DFT results

According to r²SCAN with HSE06 band edges, a Zn antisite on the Cu site in stannite-type Cu2ZnGeS4 (in the growth environment that most promotes this defect) (remark: further charges may be stable) has a formation energy with Fermi level in mid gap of 0.59 eV. At the r²SCAN+rVV10 with HSE06 band edges level, a rubidium fluoride (100) [Fm-3m]/gallium antimonide (100) [F-43m] junction shows a valence offset (film less substrate) of -5.94 eV and a conduction offset (film less substrate) of 1.19 eV. At the r²SCAN level, Ba3Nb5O15 (P4/mbm) shows a shear modulus of 99 GPa and a Young's modulus of 249 GPa. According to LDA, an atomically thin sheet of hafnium tin sulfide (HfSn2S6) (P-31m, #162) (2 monolayers) has a surface ionization energy of 6.9 eV. According to r²SCAN, rock-salt InAs has a superconducting gap of 1.4 meV, a gap spread of 57 %, a London penetration depth of 42 nm, a coherence length of 61 nm, a Sommerfeld coefficient with phonon enhancement of 5.6 mJ/(K² mol of formula units) and a states of both spins at Fermi level of 0.56 per eV per atom. According to r²SCAN, SrPd2Au4 (I4/mmm) has a formation energy of -0.5 eV/atom. At the GGA-PBEsol level, As substituting for O in barium copper oxide (BaCu2O2) (I41/amd, #141) (1/12 substitution) shows a net spin moment of the cell of 0.984 μB and a largest spin moment on one atom of 0.165 μB. According to LDA, an atomically thin sheet of vanadium selenide (VSe2) (R3m, #160) (3 monolayers) has a work function of 5.8 eV. In the lab, VSe2 (P-3m1) shows a work function of 5 eV (film, 1 layer, 300 K, synchrotron photoemission). According to r²SCAN, CaAg6Zn6 intermetallic (Immm, #71) has a field gradient Vzz (Ca) of -0.78 ×10²¹ V/m², a field gradient's asymmetry (Ca) of 0.24, a quadrupole coupling size (Ca) of 0.769 MHz and a highest NQR line (Ca) of 0.164 MHz. According to r²SCAN, Ca2Pd2Sn intermetallic (Fdd2, #43) has a width of hyperbolic range of 0.00 eV and a mean interband ε2 from 800 to 2500 nm of 45. According to r²SCAN, Sc8RuBi2 intermetallic (Immm, #71) has a states at the Fermi level of 0.70 per eV per atom. According to r²SCAN, Y3Ge6N11 (P4bm, #100) has a refractive indices for light polarised (across c) of 2.315 and a refractive indices for light polarised (along c) of 2.307.